First-principles data

Task: estimate the r²SCAN+rVV10 result for Al2SrTe4 (space group P4/nbm).
Answer: electron density of states mass 0.30 m_e, effective density of conduction states at 300 K 4.1e+18 per cm³, distance to the next conduction band 1.22 eV, hole mass 0.63 m_e, hole density of states mass 2.0 m_e and effective density of valence states at 300 K 6.9e+19 per cm³

Task: estimate the r²SCAN result for stannite HgCu2GeS4 (space group I-42m).
Answer: mean on site force constant (Cu) 59 N/m, mean on site force constant (Hg) 67 N/m, mean on site force constant (Ge) 224 N/m and mean on site force constant (S) 144 N/m

Q: What does HSE06 + SOC give for holes in ScGaO3 (space group C2/c)?
A: The highest power factor over relaxation time (300 K) is 11 ×10¹⁰ W/(m K² s), the highest power factor over relaxation time (600 K) is 21 ×10¹⁰ W/(m K² s) and the highest power factor over relaxation time (900 K) is 23 ×10¹⁰ W/(m K² s).

Q: What does r²SCAN give for MgSrBaTeO6 (space group F-43m)?
A: The calculated band gap is 3.14 eV.

Q: What does r²SCAN+rVV10 give for Cu3BiO4 (space group P-1)?
A: The net magnetic moment is 0.06 μB per atom.

Task: estimate the r²SCAN result for VCuO3F (space group P-1).
Answer: energy above hull 0.0 meV/atom, cohesive energy 5.05 eV/atom and density 4.61 g/cm³

Q: What does LDA give for a (100)-cut slab of Pt2CoZr (approximately 8 Å in thickness, {110}-oriented in the parent tetragonal frame, iridium in place of the outermost cobalt)?
A: The density of states within about 0.2 eV of the Fermi level is 0.858 states/eV per atom, the spin polarisation near the Fermi level is -17.57 % and the largest spin moment on one atom is 0.913 μB.

Q: What does GGA-PBEsol give for CeFe2Ga3 (space group P6/mmm) (remark: doubtful)?
A: The density of states within about 0.4 eV of the Fermi level is 1.524 states/eV per atom and the largest spin moment on one atom is 1.800 μB.

Q: What does r²SCAN give for natrite (soda ash)?
A: The gap slope with pressure is 123 meV/GPa, the calculated gap slope with log volume is -5.87 eV, the calculated least direct gap slope with log volume is -6.26 eV and the hydrostatic bulk modulus is 47.7 GPa.
Measurements on it find a bulk modulus of 41 GPa (single crystal, 295 K, single-crystal X-ray diffraction in a diamond anvil cell).

Q: What does r²SCAN give for AgBOF2 (space group P2_1/c)?
A: The energy above hull is 0.0 meV/atom, the cohesive energy is 4.93 eV/atom and the density is 4.92 g/cm³.

Task: estimate the r²SCAN result for Sr3MgPtO6 (space group R-3c) (at 300 K).
Answer: lattice thermal conductivity (a) 4.7 W/(m K), lattice thermal conductivity (b) 4.7 W/(m K) and lattice thermal conductivity (c) 6.5 W/(m K)

Task: estimate the r²SCAN+U+rVV10 result for vanadium(III) oxide chloride (space group Pmmn).
Answer: Neel temperature 33 K, mean field temperature 83 K, Curie Weiss temperature -29 K, magnon bandwidth 27 meV and fastest magnon speed 11 km/s
Experiment gives it a Néel temperature of 80.5 K (orthorhombic).

Q: What does r²SCAN give for ordered In0.5Ga0.5N (space group Pmc2_1)?
A: The refractive indices for light polarised (along a) is 2.581, the refractive indices for light polarised (along b) is 2.589 and the refractive indices for light polarised (along c) is 2.605.

Q: What does r²SCAN+U give for Ba3MnTi2O9 (space group P-3m1)?
A: The elastic constant (C11) is 345 GPa, the elastic constant (C12) is 99.7 GPa, the elastic constant (C13) is 85.8 GPa, the elastic constant (C33) is 358 GPa, the elastic constant (C44) is 109 GPa and the elastic constant (C14) is 19.2 GPa.

Q: What does r²SCAN+rVV10 give for ammonium aluminium borohydride (space group Fddd)?
A: The shear modulus is 4.6 GPa, the Young's modulus is 12.2 GPa, the Poisson ratio is 0.33, the density is 0.80 g/cm³, the hydrostatic bulk modulus is 10.5 GPa and the universal anisotropy index is 2.1.

Task: estimate the a fit to the RPA's screening (on r²SCAN's bands) result for CdCa2Sb2 (space group Pnma).
Answer: inverse range of the screening 1.19 Å⁻¹

Task: estimate the r²SCAN with HSE06 band edges result for a Nd-on-Bi antisite in Bi2NdO4Br (space group P4/mmm) (at the chemical potential limit most favorable to the defect) (remark: Its formation energy is below zero at every Fermi level, so either the crystal takes up this defect in bulk, or a competing phase that would limit it isn't listed).
Answer: formation energy with Fermi level in mid gap -0.19 eV

Task: estimate the r²SCAN+rVV10 result for F-43m AlAs(110) on Fm-3m Rb2Se(110).
Answer: work of separation 0.720 J/m², shortest distance across 2.41 Å and interface dipole 2.79 eV

Q: What does r²SCAN give for Ir3NiCa2 (space group R-3m) (remark: metallic, and in good metals electrons carry most of the heat)?
A: The bulk over shear modulus is 2.38, the longitudinal sound speed is 4.64 km/s, the transverse sound speed is 2.41 km/s, the mean sound speed is 2.69 km/s, the Debye temperature is 312 K and the minimum lattice thermal conductivity is 0.79 W/(m K).

Task: estimate the r²SCAN result for the R8 germanium(10-11) surface (space group R-3).
Answer: surface energy 0.77 J/m²
As measured, Ge (Fd-3m) has a surface energy of 1.06 J/m² ({111} implied).

Q: What does BEEF-vdW give for a free-standing 2D crystal of TaSnTiS6 (space group Cm) (thickness of 2 layers)?
A: The density of states within about 0.2 eV of the Fermi level is 0.309 states/eV per atom.

Task: estimate the r²SCAN result for Sc4PAs3 (space group Cmmm) (+1.5% uniaxial strain along [010]).
Answer: lattice constant a 7.674 Å, lattice constant b 11.04 Å, lattice constant c 3.833 Å, density 4.456 g/cm³, mean distance to the nearest neighbour 2.705 Å and shortest distance from As to its first shell of neighbours 2.712 Å

Q: What does r²SCAN+U ΔSCF, scaled to measurement give for LiSrYMg3N4 (space group Pc)?
A: The estimated energy of Ce³⁺'s lowest 4f-5d absorption is 1.71 eV.

Q: What does HSE06 give for the chromium tetrafluoride(110) surface (space group C2/c) (F termination above F, F, F, F and F, from the bulk band edges)?
A: The surface ionization energy is 10.91 eV.